Computed values

r²SCAN+U run on akatoreite (Mn9Al2Si8O24(OH)8) finished: electron mass (at 18° from b) = 0.47 m_e, electron mass (at 20° from the normal to the bc plane) = 0.48 m_e, electron mass (at 18° from c) = 0.50 m_e
DFT (r2SCAN) run on Ni7Cu2 (space group P-62m), neutral Ni vacancy (V_{Ni}) (12-fold site), supercell size: 27 atoms, chemical potential limit: Cu-rich finished: formation energy = 1.35 eV
r²SCAN+U+rVV10 shifted to the HSE06 gap run on MnScCl5 (space group C2/c) finished: refractive index at 589 nm (at 11° from a) = 1.83, refractive index at 589 nm (along b) = 1.83, refractive index at 589 nm (at 19° from c) = 1.86
DFT (r2SCAN) run on Sc4IrGa3 (space group P4/mmm) finished: width of hyperbolic range = 0.00 eV, mean interband ε2 from 800 to 2500 nm = 29
r²SCAN+rVV10 with HSE06 band edges run on RbSmSe2(10-14) on top of RbNdSe2(10-14) (remark: 4f levels left out) finished: valence offset (film less substrate) = 0.196 eV, conduction offset (film less substrate) = 0.199 eV
DFT (r2SCAN) run on LiMg2NTe (space group P4/mmm) finished: density = 4.130 g/cm³, mean distance to the nearest neighbour = 2.313 Å, lattice constant a = 4.243 Å, lattice constant c = 4.402 Å, mean distance from the Mg site to its 2 nearest neighbours = 2.122 Å
r²SCAN+rVV10 run on Cu(110) on top of LaCuO2(01-12) (remark: this method failed a lab check: work of separation) finished: work of separation = 1.30 J/m²
DFT (LDA) run on ordered Ta0.5Nb0.5 (space group Pmm2) (remark: doubtful: it includes the strain energy of another functional's geometry) finished: formation energy = 0.00 eV per atom
DFT (r2SCAN) run on thortveitite (scandium disilicate) (space group C2/m) finished: lattice constant a = 6.524 Å, lattice constant b = 8.520 Å, lattice constant c = 4.694 Å [experiment: a = 6.505, b = 8.501, c = 4.68 Å (295 K, powder X-ray diffraction, on the paper's own axes)]
hybrid DFT (HSE06) run on NaAlSnP2 (space group R3m) finished: calculated band gap = 1.38 eV
DFT (r2SCAN) run on rhabdophane-type samarium phosphate (space group P6_422) (remark: 4f levels left out) finished: energy above hull = 28 meV/atom, density = 4.53 g/cm³
DFT (r2SCAN) run on Ni2AuSn2Sb2 (0001) (space group R-3m), 8.8 Å thick layer finished: work function = 4.61 eV
BEEF-vdW run on PtTa2S4Se2 (space group C2/m) finished: volume = 22.3 Å³ per atom
r²SCAN + spin-orbit coupling run on Cd5TeSe4 (space group P3m1) (remark: The undoped crystal's own electrons and holes change the coefficient by 10 μV/K or more up to 10¹⁹ per cm³ at 600 K and up to 10¹⁹ at 900 K, and the second set's often at heavier doping and lower temperature too. Those values, of which some even have their sign reversed, hang on the gap, and on giving electrons and holes the same relaxation time. r2SCAN usually makes a gap too narrow. HSE06 gives these bands a gap of 0.58 eV) finished: undoped conductivity over relaxation time (a, 300 K) = 0.011 ×10¹⁸ per Ω m s, undoped conductivity over relaxation time (a, 600 K) = 0.22 ×10¹⁸ per Ω m s, undoped conductivity over relaxation time (a, 900 K) = 0.73 ×10¹⁸ per Ω m s
DFT (r2SCAN) run on TaRu5Al4 (space group P4/mmm) finished: formation energy = -0.73 eV per atom
r²SCAN+rVV10 run on Ba2MnPd3Sb4 (space group P-4m2), 121Sb nuclear gamma resonance (NGR) spectrum finished: mean isomer shift against InSb = 0.40 mm/s
DFT (r2SCAN) run on PtGeSb (space group P2_1/c) finished: interband ε2 (3 eV) = 30, interband ε2 (5 eV) = 10
HSE06 + spin-orbit coupling run on Zn3Mo2O9 (space group P2_1/m), mobile electrons (remark: The electrons are so heavy that they may hop rather than move in bands, which the calculation assumes) finished: Seebeck coefficient at 300 K (doping 1e+18 per cm³) = -683 μV/K, Seebeck coefficient at 300 K (doping 1e+19 per cm³) = -484 μV/K, Seebeck coefficient at 300 K (doping 1e+20 per cm³) = -290 μV/K, Seebeck coefficient at 300 K (doping 1e+21 per cm³) = -116 μV/K
DFT (r2SCAN) run on MgGa3Al2 (space group Cmmm) finished: interband ε2 (3 eV) = 7.0, interband ε2 (5 eV) = 1.3
r²SCAN+rVV10 run on Ba4Mn2As2Te3 (space group I4/mmm) finished: shear modulus = 23 GPa, Young's modulus = 58 GPa
DFT (r2SCAN) run on La3NiSn7 (space group Amm2) finished: width of hyperbolic range = 0.00 eV, mean interband ε2 from 800 to 2500 nm = 43
HSE06 + spin-orbit coupling run on interface of Cd0.0625Zn0.9375Se with AlSb0.1875P0.8125 on a (110) Ge substrate (remark: this method failed a lab check: barrier for electrons) finished: electron barrier from the first layer into the second = -0.023 eV
optB86b-vdW run on ordered GeSe0.5S0.5 (space group P2_1/m) finished: barrier to sliding = 5.20 meV/Å²
DFT (r2SCAN) run on Sc3Fe2Ge4 (space group P-1) finished: shear modulus = 58.2 GPa, Young's modulus = 146 GPa, Poisson ratio = 0.25, density = 5.77 g/cm³, hydrostatic bulk modulus = 97.9 GPa, universal anisotropy index = 0.95
DFT (r2SCAN) run on SrAg4Sb2 (space group R-3m), isolated Si solute atom (remark: it replaces Sb) finished: heat of solution at saturation = 0.91 eV, change of volume = -9.0 Å³ per solute atom
hybrid DFT (HSE06) run on YScSe2 (space group R3m) finished: lowest optical phonon at the zone centre (negative if imaginary) = 145.1 cm⁻¹
WC run on ZrPd3 (space group Pm-3m) finished: volume = 15.7 Å³ per atom [experiment: ZrPd3 (P63/mmc): volume = 15.74 Å³/atom (diffraction)]
DFT (r2SCAN) run on ordered Ba0.5Sr0.5Pd5 (space group Pmmm) finished: mean Bader charge (Ba) = 1.30 e, mean Bader charge (Sr) = 1.44 e, mean Bader charge (Pd) = -0.27 e
DFT (r2SCAN) run on La7Sn3C2 (space group Cmmm) finished: interband ε2 (3 eV) = 12, interband ε2 (5 eV) = 8.4
r²SCAN+rVV10 run on realgar (As4S4) (space group P21/c) finished: lattice energy = 130.3 kJ/mol
Eliashberg theory (on r²SCAN's linear response, with PBEsol's spin-orbit correction) run on PdPt2Sb2 (space group R-3m) finished: Sommerfeld coefficient γ in r2SCAN, with any correction for spin-orbit coupling = 6.49 mJ/(mol K²), superconducting temperature by anisotropic Eliashberg theory in r2SCAN, with any correction for spin-orbit coupling = 0.6 K, electron-phonon coupling λ = 0.50, superconducting temperature by isotropic Eliashberg theory = 0.6 K, London penetration depth without defects in r2SCAN, with any correction for spin-orbit coupling = 38 nm, coherence length without defects in r2SCAN, with any correction for spin-orbit coupling = 1430 nm
DFT (LDA) run on Al6As5Sb (space group R3), neutral As vacancy (V_{As}) (site 3 of 3), vs. pure elements, 48 atoms/cell (remark: doubtful: it includes the strain energy of another functional's geometry) finished: formation energy = 3.81 eV